Crystal  Space group  Case  Method  Remark  Result  experiment
La3S4  I-43d  -  r2SCAN+D3  -  cell length a 8.708 Å  a = 8.7 Å (diffraction)
Pb3S2Te  P-3m1  -  GGA-PBEsol  -  computed smallest direct gap 0.368 eV  -
PbSn3O8  Immm  -  DD-r2SCANH with spin-orbit coupling  -  computed electronic band gap 2.70 eV  -
TlCrS2(0001)  R3m  -  r²SCAN  -  surface energy γ 0.15 J m-2  -
MnInCl6  C2  -  r2SCAN+U+rVV10  -  μ_0M 0.24 T  -
Y6Sb2AsSe3  C2/m  -  r2SCAN+rVV10  -  L* (CIELAB colour) 57; color coordinate a* -3; yellowness (b*) -8; chroma C* 9  -
HgIn4As4Se  R3m  -  r2SCAN+rVV10  -  computed electronic band gap 0.00 eV  -
CaFeCoP2  I-4m2  -  GGA-PBEsol  -  density ρ 5.295 g/cc; mean nearest-neighbor separation 2.344 Å; cell length a 3.748 Å; lattice parameter c 9.679 Å; mean distance between the calcium site and the 20 closest atoms 3.132 Å  -
MoAu5  P2/m  -  HSE  -  average volume per atom 17.7 Å³/atom  -
scandium orthovanadate (ScVO4)  Cmcm  -  HSE06+BSE  -  binding energy of the lowest Q = 0 exciton 1.265 eV; lowest bright exciton energy 3.469 eV; index of refraction at 589 nm (excitons included) 2.148  -
MnGeF6  Fm-3m  -  r2SCAN+U  -  Ge quadrupolar coupling magnitude 0.033 MHz; highest pure quadrupole resonance frequency of germanium 0.005 MHz; principal component of the electric field gradient at the fluorine site 16.7 ×10²¹ V/m²; asymmetry parameter η of the F EFG tensor 0.00  -
HfCoRh2  P4/mmm  -  r²SCAN  -  abs. cross section per particle volume (small sphere in water, 400–700 nm) 7.8 μm²/μm³; abs. cross section per particle volume (small sphere in water, 700–1350 nm) 5.6 μm²/μm³  -
Fe(110)/B-type pentoxide-structured Ta2O5(110)  -  -  r2SCAN+rVV10  this method failed a lab check: a work of adhesion's change between two substrates  interface separation energy 1.56 J m-2; adhesion work (no more than twice the surface energy of the metal) 1.56 J m-2; Young–Dupré contact angle 117 degrees  -
RbLiSnSb2  I-4m2  -  r2SCAN+rVV10  -  Sb quadrupolar coupling magnitude 566 MHz; highest pure quadrupole resonance frequency of antimony 165 MHz  -
Ti3W  P21/m  -  r²SCAN  -  principal component of the electric field gradient at the tungsten site 11.6 ×10²¹ V/m²; asymmetry parameter η of the W EFG tensor 0.35  -
C8H5F2N3S  P21/c  -  r2SCAN+rVV10  -  electron effective mass m* 6.00 mₑ  -
C13H14AgClN2O4S2  P-1  -  r2SCAN+rVV10  -  elastic constant C24 -3.6 GPa; elastic constant C25 -4.2 GPa; elastic constant C26 -4.3 GPa; elastic constant C34 2.6 GPa; elastic constant C35 -8.7 GPa; elastic constant C36 -2.3 GPa  -
Ca2MnTiO6  I4/m  -  r2SCAN+SOC  -  magnetocrystalline anisotropy coefficient -0.025 MJ/m³; magnetic anisotropy ΔE -0.017 meV per magnetic atom  -
CuSc7O12  R-3  neutral O-site vacancy  r²SCAN  -  vacancy-induced change in total magnetic moment -2 Bohr magnetons  -
Co2HfGa  P4/mmm  (001) biaxial strain, ε = +3%  HSE  -  min. optical phonon freq. at Γ (imag. as negative) 106.0 1/cm  -
W3MoSe4Te4  Pm  under biaxial strain of +3% in the (001) plane, other dimensions fixed  r2SCAN+D3(BJ)  -  density of states N(E) averaged over approximately E_F ± 0.4 eV 0.274 states/eV per atom; E_strained − E_unstrained 25.52 meV per atom; mean in-plane stress (negative in compression) 5.360 GPa  -
NbPt2  Immm  +4.5% shear deformation between [100] and [001]  r²SCAN  -  min. optical phonon freq. at Γ (imag. as negative) 103.0 1/cm  -
SrRh2Ga5  Immm  -  r²SCAN  -  real permittivity ε′ at 633 nm -7.6; absorptive part ε_2 of the complex permittivity for 633 nm light 17  -
dilead trioxide (Pb2O3)  P21/c  O/Pb site exchange, charge: 0  r²SCAN  ends as another defect, in which an exchanged atom lies far from the site that it was given  formation energy of a pair of neighbouring anti-site defects 6.45 eV  -